Simulation summary

* I4/mmm Mn3Ga(112) on P42/n Ag4SiO4(110): r2SCAN+rVV10 shortest interatomic distance across the interface 1.97 Å, dipole-induced potential shift at the interface 0.62 eV
* monoclinic C5H10ClN3 in P21/c, monoclinic: r2SCAN+rVV10 NN H–N separation 1.03 Å, NN C–H separation 1.08 Å, NN C–N separation 1.33 Å, NN C–C separation 1.37 Å, NN H–Cl separation 2.13 Å
* Ti6NiP2 in P-62m: r²SCAN volume per atom 14.7 Å^3/atom
* rhombohedral tetraboron carbide in R-3m, rhombohedral: rev-vdW-DF2 longitudinal sound velocity 13.6 km s⁻¹, shear wave velocity 8.39 km s⁻¹, Debye temp. 1409 K [measured: longitudinal speed of sound 13.42 km/s (ceramic, density 2.52 g/cm3), transverse speed of sound 8.9 km/s (polycrystal, ultrasonic), Debye temperature 1480 K (polycrystal, from elastic constants, ultrasonic pulse-echo overlap)]
* rhombohedral SrMo(BO3)2 in R-3, rhombohedral: r2SCAN+U E above hull 39 meV per atom, density ρ 4.25 g/cm^3
* C6H15Cl2N in P-1: r2SCAN+rVV10 electron effective mass 4.90 m₀
* hexagonal TiNiC in P-62m, hexagonal: PBEsol softest optical mode frequency at q = 0 (negative if unstable) 155.4 cm^-1
* Ag2MgSnS4 in I-4, Sn on Mg's site, in the growth that favours it most: r2SCAN with HSE06 band edges (remark: further charges may be stable) defect formation energy with EF halfway between the VBM and CBM 1.03 eV
* Sn2Te5 in C2/m: r2SCAN+SOC (remark: The undoped crystal's own electrons and holes change the coefficient by 10 μV/K or more up to 10¹⁸ per cm³ at 300 K, up to 10¹⁹ at 600 K and up to 10¹⁹ at 900 K, and the second set's often at heavier doping and lower temperature too. Those values hang on the gap, and on giving electrons and holes the same relaxation time. r2SCAN usually makes a gap too narrow. HSE06 gives these bands a gap of 0.32 eV) Seebeck coefficient S of the undoped material in its most conductive direction at 300 K 147 μV/K, Seebeck coefficient S of the undoped material in its most conductive direction at 600 K 114 μV/K, Seebeck coefficient S of the undoped material in its most conductive direction at 900 K 91 μV/K, undoped Seebeck coefficient along the second-best conducting direction at 300 K -159 μV/K, undoped Seebeck coefficient along the second-best conducting direction at 600 K -102 μV/K, undoped Seebeck coefficient along the second-best conducting direction at 900 K -40 μV/K
* trigonal InMnGaF6 in P312, trigonal, (11-20) face, 5.4 Å thick film: PBEsol total magnetic moment per atom 0.56 Bohr magnetons per atom
* tetragonal IrMn in P4/mmm, tetragonal, +0.5% (001) biaxial strain: HSE06 total magnetic moment per atom 0.00 Bohr magnetons per atom
* monoclinic C6H5OF (fluorophenol) in P21, monoclinic: r2SCAN+SOC hole-band spin splitting 0.00 meV, energy separation of the spin-split conduction bands 0.00 meV